DFT results

- Fe5Ga2Al (I4/mmm), FM state: PBEsol a 4.070 angstrom, lattice constant c 11.10 angstrom, mass per unit volume 8.053 g/cm³, mean nearest-neighbour distance 2.448 angstrom
- LiInI4O12, substitutional Ge impurity at the I site (site 2 of 2) in a sheet, site fraction 1/8: r2SCAN a 4.805 angstrom, lattice constant b 6.391 angstrom, separation of the outermost nuclei along the surface normal 7.438 angstrom, mean distance between the dopant and its 3 nearest neighbours 1.738 angstrom, relative change in area per atom -2.652 %
- VRu2Ga (Fm-3m): r2SCAN a 5.980 angstrom, mass per unit volume 10.03 g/cm³, mean nearest-neighbour distance 2.589 angstrom; vs expt.: a = 5.994 Å (powder X-ray diffraction)
- PbH4 (C2/c): HSE06+D3 a 9.205 angstrom, lattice constant b 4.675 angstrom, lattice constant c 9.072 angstrom, mass per unit volume 4.139 g/cm³, mean nearest-neighbour distance 1.750 angstrom, interaxial angle β in the conventional cell 119.7 degrees